First-principles data

NaCl-type scandium monoarsenide (ScAs) by PBEsol -> mean linear thermal expansivity at room temperature 10.38 ppm/°C, Grüneisen γ(300 K) 1.488, molar heat capacity at constant pressure and 300 K 47.22 J/(mol K), absolute entropy at 298.15 K 59.38 J/(mol K)
B2 NiAl (space group Pm-3m) by PET-OMAD-S (machine-learned potential) -> mean linear thermal expansivity at room temperature 14.29 ppm/°C, Grüneisen γ(300 K) 2.108, molar heat capacity at constant pressure and 300 K 45.96 J/(mol K), absolute entropy at 298.15 K 52.82 J/(mol K) [experiment: linear thermal expansion coefficient = 15.1 10⁻⁶/K (B2 (CsCl type)), heat capacity = 45.9 J/(mol K) (300 K), standard entropy = 54.1 J/(mol K) (cubic, 298 K)]
Be2TeSe (space group P-4m2) by LDA -> mean linear thermal expansivity at room temperature 7.070 ppm/°C, Grüneisen γ(300 K) 0.880, molar heat capacity at constant pressure and 300 K 80.48 J/(mol K), absolute entropy at 298.15 K 94.76 J/(mol K)
rock salt titanium(III) nitride (TiN) (space group Fm-3m) by PBEsol -> mean linear thermal expansivity at room temperature 6.707 ppm/°C, Grüneisen γ(300 K) 1.842, molar heat capacity at constant pressure and 300 K 37.36 J/(mol K), absolute entropy at 298.15 K 29.84 J/(mol K) [experiment: linear thermal expansion coefficient = 9.35 10⁻⁶/K (cubic), heat capacity = 37.22 J/(mol K) (300 K), standard entropy = 7.24 cal/(mol K) (S(298.15 K) - S(0 K))]
CsCl-type HgLu (space group Pm-3m) by PBEsol -> mean linear thermal expansivity at room temperature 13.13 ppm/°C, Grüneisen γ(300 K) 1.788, molar heat capacity at constant pressure and 300 K 51.38 J/(mol K), absolute entropy at 298.15 K 106.22 J/(mol K)
zinc-blende ZnS (space group F-43m) by PET-OMAD-S (machine-learned potential) -> mean linear thermal expansivity at room temperature 6.290 ppm/°C, Grüneisen γ(300 K) 0.736, molar heat capacity at constant pressure and 300 K 45.22 J/(mol K), absolute entropy at 298.15 K 58.84 J/(mol K) [experiment: linear thermal expansion coefficient = 6.3 10⁻⁶/K (273 K, multispectral grade), Grüneisen parameter = -0.14 (zincblende, low-temperature limit, from thermal expansion), heat capacity = 11 cal/(mol K) (sphalerite, 298 K), standard entropy = 57.7 J/(mol K) (sphalerite, 298.15 K)]
boron nitride (BN) (space group F-43m) by PET-OMAD-S (machine-learned potential) -> mean linear thermal expansivity at room temperature 1.788 ppm/°C, Grüneisen γ(300 K) 0.808, molar heat capacity at constant pressure and 300 K 17.088 J/(mol K), absolute entropy at 298.15 K 7.302 J/(mol K) [experiment: linear thermal expansion coefficient = 3.5 10⁻⁶/K (cubic), heat capacity = 15.96 J/(mol K) (300 K, handbook value); BN (phase not stated): standard entropy = 3.54 cal/(mol K) (298 K)]
rock salt scandium(III) nitride (ScN) (space group Fm-3m) by PET-OMAD-S (machine-learned potential) -> mean linear thermal expansivity at room temperature 7.841 ppm/°C, Grüneisen γ(300 K) 1.636, molar heat capacity at constant pressure and 300 K 37.82 J/(mol K), absolute entropy at 298.15 K 29.62 J/(mol K) [experiment: linear thermal expansion coefficient = 8.4 10⁻⁶/K (face-centred cubic, 293 to 1343 K), heat capacity = 37 J/(mol K), standard entropy = 29.7 J/(mol K) (cubic, 298 K)]
B2 AgMg (space group Pm-3m) by PBEsol -> mean linear thermal expansivity at room temperature 20.48 ppm/°C, Grüneisen γ(300 K) 2.018, molar heat capacity at constant pressure and 300 K 49.40 J/(mol K), absolute entropy at 298.15 K 75.60 J/(mol K) [experiment: linear thermal expansion coefficient = 21 10⁻⁶/K (293 K), heat capacity = 48.8 J/(mol K) (290 to 373 K)]
rock salt calcium monosulfide (CaS) (space group Fm-3m) by PET-OMAD-S (machine-learned potential) -> mean linear thermal expansivity at room temperature 12.15 ppm/°C, Grüneisen γ(300 K) 1.290, molar heat capacity at constant pressure and 300 K 46.78 J/(mol K), absolute entropy at 298.15 K 56.72 J/(mol K) [experiment: linear thermal expansion coefficient = 13.4 10⁻⁶/K (295 to 723.15 K, high-temperature X-ray powder diffraction), heat capacity = 47.4 J/(mol K) (300 K), standard entropy = 13.5 cal/(mol K) (crystalline solid, 298.15 K, low-temperature calorimetry)]
rock salt scandium monophosphide (ScP) by PET-OMAD-S (machine-learned potential) -> mean linear thermal expansivity at room temperature 11.34 ppm/°C, Grüneisen γ(300 K) 1.663, molar heat capacity at constant pressure and 300 K 44.82 J/(mol K), absolute entropy at 298.15 K 46.82 J/(mol K)
vanadium metal (V) (space group Im-3m) by LDA -> mean linear thermal expansivity at room temperature 7.734 ppm/°C, Grüneisen γ(300 K) 1.512, molar heat capacity at constant pressure and 300 K 24.50 J/(mol K), absolute entropy at 298.15 K 29.94 J/(mol K) [experiment: linear thermal expansion coefficient = 8 10⁻⁶/K (at STP), Grüneisen parameter = 1.3 (295 K, from tabulated expansion), heat capacity = 25.4 J/(mol K), standard entropy = 7.05 cal/(mol K) (bcc, 298 K)]
FHNa$_{2}$ (space group P4/mmm) by PBE -> mean linear thermal expansivity at room temperature 36.62 ppm/°C, Grüneisen γ(300 K) 1.498, molar heat capacity at constant pressure and 300 K 83.16 J/(mol K), absolute entropy at 298.15 K 93.72 J/(mol K)
ZnTe (space group F-43m) by PBEsol -> mean linear thermal expansivity at room temperature 8.182 ppm/°C, Grüneisen γ(300 K) 0.872, molar heat capacity at constant pressure and 300 K 48.38 J/(mol K), absolute entropy at 298.15 K 81.80 J/(mol K) [experiment: linear thermal expansion coefficient = 8.19 10⁻⁶/K (cubic, 283 K), Grüneisen parameter = 0.07 (zincblende, low-temperature limit, from thermal expansion), heat capacity = 50.2 J/(mol K) (300 K), standard entropy = 77.8 J/(mol K) (zincblende, 298 K)]
LaPbSn$_{2}$ (space group P4/mmm) by PBEsol -> mean linear thermal expansivity at room temperature 17.14 ppm/°C, Grüneisen γ(300 K) 2.048, molar heat capacity at constant pressure and 300 K 103.20 J/(mol K), absolute entropy at 298.15 K 199.72 J/(mol K)
B1 rubidium fluoride (RbF), under 3 GPa by PET-OMAD-S (machine-learned potential) -> mean linear thermal expansivity at room temperature 22.01 ppm/°C, Grüneisen γ(300 K) 1.463, molar heat capacity at constant pressure and 300 K 48.86 J/(mol K), absolute entropy at 298.15 K 74.86 J/(mol K) [experiment: RbF (B1, Fm-3m) at ambient pressure: heat capacity = 50.5 J/(mol K) (298.15 K); RbF (Fm-3m) at ambient pressure: Grüneisen parameter = 1.43, standard entropy = 73.7 J/(mol K) (298 K); RbF (rock-salt, Fm-3m) at ambient pressure: linear thermal expansion coefficient = 27 10⁻⁶/K]